First-principles data

formula  symmetry  case  theory  result  measured
sodium bismuth titanate  Pmm2, orthorhombic  -  HSE  calculated band gap 4.52 eV  Bi0.5Na0.5TiO3 (rhombohedral perovskite, R3c): band gap 3.07 eV (powder, UV-vis absorption)
In7Pd5Sr  Imm2, orthorhombic  -  r²SCAN  formation energy -0.55 eV/atom  -
Mg5Nb2O10  P-1, triclinic  NM calculation  r²SCAN  formation energy -2.90 eV/atom  -
BiKO8Te2  C2/c, monoclinic  -  r2SCAN shifted to the HSE06 gap  onset of direct absorption at 1 per μm 3.61 eV; calculated onset above band gap 0.33 eV; onset of direct absorption at 10 per μm 3.69 eV; direct absorption at 589 nm 0.00 per μm; efficiency of an ideal solar cell 0.5 μm thick by direct absorption 0.8 %  -
Fe4PdAl2  R-3m  at 2 GPa  CHGNet 0.3.0 (machine-learned potential)  volume 12.4 Å³/atom  -
AuF6Ir  P-1, triclinic  -  r²SCAN  magnetisation 0.20 T  -
Mg3RhCu2In3  -  (10-10) film, about 13 Å thick (on the ordered crystal's own axes), with Cd for the outermost In  r²SCAN  work function 4.02 eV  -
BiI3/Sb2Te3 heterobilayer  -  -  r2SCAN+rVV10 with HSE06 band edges  electron barrier from the lower sheet into the upper -0.172 eV  -
CS3Zr3  P21/m, monoclinic  -  r²SCAN  colour CIELAB (L*) 66; colour CIELAB (a*) 2; colour CIELAB (b*) 1; colour CIELAB (C*) 2  -
TiAu4  I4/m  -  r²SCAN  field gradient Vzz (Ti) -0.81 ×10²¹ V/m²; field gradient's asymmetry (Ti) 0.00; quadrupole coupling size (Ti) 4.83 MHz; highest NQR line (Ti) 1.04 MHz  -
CuTe2Tl  I-42d, tetragonal  -  r2SCAN+rVV10  magnetic moment 0.00 μB/atom  -
FeSi-type cobalt monosilicide  -  -  GGA-PBEsol  magnetic moment 0.00 μB/atom  -
Be2Ge2As3P  C2  -  HSE  calculated least direct gap 1.71 eV  -
Ge5Si  I-4m2, tetragonal  under biaxial strain of -0.8% in the (001) plane  Tersoff (force field)  volume 21.9 Å³/atom  -
O12Pu6U  R-3, rhombohedral  -  HSE  calculated gap of one spin 5.54 eV  -
Ba7H12I2  P-6, hexagonal  -  r²SCAN  distance to the next valence band 0.00 eV  -